| formula | symmetry | case | theory | remark | result | expt. |
|---|---|---|---|---|---|---|
| VGe2 | I4/mmm | - | PBEsol+DMFT | - | electronic specific heat coefficient 3.633 mJ/(mol K²) | - |
| Y2Fe2RhIr2B4 | Fmmm, orthorhombic | - | DFT (r2SCAN) | - | hull distance 90 meV/atom; energy of cohesion 6.22 eV per atom; N(EF) 0.48 per eV per atom; unenhanced Sommerfeld coefficient γ 12.5 mJ/(mol K²); ρ 9.75 g/cc; formation energy per atom including spin-orbit coupling -0.579 eV per atom | - |
| Ruddlesden-Popper Sr2MoO4 | - | +2.4% shear strain between [110] and [001] | PBEsol+DMFT | - | electronic specific heat coefficient 11.998 mJ/(mol K²) | Sr2MoO4 (I4/mmm): Sommerfeld coefficient 11.97 mJ/(mol K²) (below 10 K, by heat-pulse calorimetry, on a polycrystal) |
| AuSb2 (gold diantimonide) | P-3m1, trigonal | - | r²SCAN+rVV10 | - | hull distance 33 meV/atom; energy of cohesion 3.16 eV per atom; N(EF) 0.50 per eV per atom; unenhanced Sommerfeld coefficient γ 3.57 mJ/(mol K²); ρ 9.96 g/cc; formation energy per atom including spin-orbit coupling -0.036 eV per atom | AuSb2 (Pa-3): formation enthalpy -19.5 kJ/mol (298 K); AuSb2 (aurostibite, pyrite type, Pa-3): density 9.98 g/cm³ (synthetic material) |
| Y2ZrPt9 | P4/mmm, tetragonal | - | DFT (r2SCAN) | - | hull distance 0.0 meV/atom; energy of cohesion 6.51 eV per atom; N(EF) 0.52 per eV per atom; unenhanced Sommerfeld coefficient γ 14.6 mJ/(mol K²); ρ 16.6 g/cc; formation energy per atom including spin-orbit coupling -1.047 eV per atom | - |
| YSc2 | R-3m, rhombohedral | - | DFT (r2SCAN) | - | hull distance 59 meV/atom; energy of cohesion 4.00 eV per atom; N(EF) 0.81 per eV per atom; unenhanced Sommerfeld coefficient γ 5.76 mJ/(mol K²); ρ 3.59 g/cc | - |
| ScIn3S6 | R3, rhombohedral | - | DFT (r2SCAN) | - | phonon entropy Sph(50 K) 33 J/(mol K); phonon entropy Sph(100 K) 101 J/(mol K); phonon entropy Sph(200 K) 224 J/(mol K); phonon entropy Sph(298 K) 311 J/(mol K); phonon entropy Sph(600 K) 478 J/(mol K); phonon entropy Sph(1000 K) 603 J/(mol K) | - |
| ZrPdAl | P63/mmc | on the lattice of ZrNiAl | PBEsol+DMFT | - | electronic specific heat coefficient 2.838 mJ/(mol K²) | - |
| Ag2InAlSe4 | I-4, tetragonal | - | r²SCAN+rVV10 | - | phonon entropy Sph(50 K) 68.8 J/(mol K); phonon entropy Sph(100 K) 145.6 J/(mol K); phonon entropy Sph(200 K) 256.0 J/(mol K); phonon entropy Sph(298 K) 328.8 J/(mol K); phonon entropy Sph(600 K) 464.0 J/(mol K); phonon entropy Sph(1000 K) 564.8 J/(mol K) | - |
| Y6Co4NiPd | I4/mmm, tetragonal | - | PBEsol+DMFT | - | electronic specific heat coefficient 54.89 mJ/(mol K²) | - |
| Sc8Ni2Au | C2/m, monoclinic | - | DFT (r2SCAN) | - | hull distance 97 meV/atom; energy of cohesion 4.37 eV per atom; N(EF) 0.77 per eV per atom; unenhanced Sommerfeld coefficient γ 19.9 mJ/(mol K²); ρ 4.89 g/cc; formation energy per atom including spin-orbit coupling -0.293 eV per atom | - |
| WFeRu6 | P4/mmm | +3.38% shear strain between [001] and [110] | PBEsol+DMFT | not the ground state | electronic specific heat coefficient 38.608 mJ/(mol K²) | - |
| tetragonal SnTiO3 | P4mm, tetragonal | - | PET-OMAD-S (machine-learned potential) | - | orientation-averaged linear thermal expansion coefficient αL(300 K) 5.221 ppm/°C; Grüneisen parameter at 300 K 0.372; heat capacity Cp at 300 K 101.80 J/(mol K); entropy at 298.15 K 121.95 J/(mol K) | - |
| Tl3Ca2CeS6 | C2/m, monoclinic | - | r²SCAN+rVV10 | - | hull distance 82 meV/atom; energy of cohesion 4.31 eV per atom; N(EF) 0.56 per eV per atom; unenhanced Sommerfeld coefficient γ 15.7 mJ/(mol K²); ρ 5.53 g/cc; formation energy per atom including spin-orbit coupling -1.414 eV per atom | - |
| amorphous Sn0.39Zn0.39Ga0.22O1.5 | - | - | r²SCAN+rVV10 | a learned potential made the glass | lattice vibrational entropy at 300 K 2.50 k_B per atom; zero-point vibrational energy (ZPVE) 65.6 meV/atom | - |
| RuB2 | Pmmn | - | PBEsol+DMFT | - | electronic specific heat coefficient 1.476 mJ/(mol K²) | Sommerfeld coefficient 1.65 mJ/(mol K²) (from 0.085 to 3 K, from the heat capacity, on a polycrystal) |
| Ti2CrAg | P4/mmm | - | PBEsol+DMFT | - | electronic specific heat coefficient 10.376 mJ/(mol K²) | - |
| amorphous S0.5Li0.375P0.125 | - | - | r²SCAN+rVV10 | a learned potential made the glass | lattice vibrational entropy at 300 K 3.09 k_B per atom; zero-point vibrational energy (ZPVE) 49.8 meV/atom | - |
| La2Rh3Ge | R-3m | -1.5% biaxial strain in the (0001) plane | PBEsol+DMFT | - | electronic specific heat coefficient 8.070 mJ/(mol K²) | - |
| PrPt8P2 | C2/m, monoclinic | - | r²SCAN, harmonic, at constant volume | - | CV(298 K) from r2SCAN harmonic phonons 258 J/(mol K) | - |
| La8CoNi2 | C2/m, monoclinic | - | r²SCAN+DMFT at 600 K with a fixed double counting | - | percentage of magnetic-ion-derived states at the poorer edge of the DMFT gap Eg, reported as 0 if Eg is zero or set by a wide band 0.00 %; electronic heat capacity coefficient by DMFT 21.2 mJ/(mol K²) | - |
| KMnSb | P4/nmm, tetragonal | - | r²SCAN+rVV10 | - | phonon entropy Sph(50 K) 16.2 J/(mol K); phonon entropy Sph(100 K) 47.4 J/(mol K); phonon entropy Sph(200 K) 92.1 J/(mol K); phonon entropy Sph(298 K) 120.6 J/(mol K); phonon entropy Sph(600 K) 171.9 J/(mol K); phonon entropy Sph(1000 K) 210.0 J/(mol K) | - |
| MoOCl3 (molybdenum trichloride oxide) | P21/c, monoclinic | - | r²SCAN+U+rVV10 | - | phonon entropy Sph(50 K) 22.5 J/(mol K); phonon entropy Sph(100 K) 58.0 J/(mol K); phonon entropy Sph(200 K) 116.5 J/(mol K); phonon entropy Sph(298 K) 157.5 J/(mol K); phonon entropy Sph(600 K) 237.5 J/(mol K); phonon entropy Sph(1000 K) 299.5 J/(mol K) | MoOCl3 (phase not stated): standard entropy 163.85 J/(mol K) |
| La2RhAl | Amm2, orthorhombic | - | DFT (r2SCAN) | - | hull distance 84 meV/atom; energy of cohesion 4.81 eV per atom; N(EF) 0.80 per eV per atom; unenhanced Sommerfeld coefficient γ 7.56 mJ/(mol K²); ρ 6.47 g/cc | - |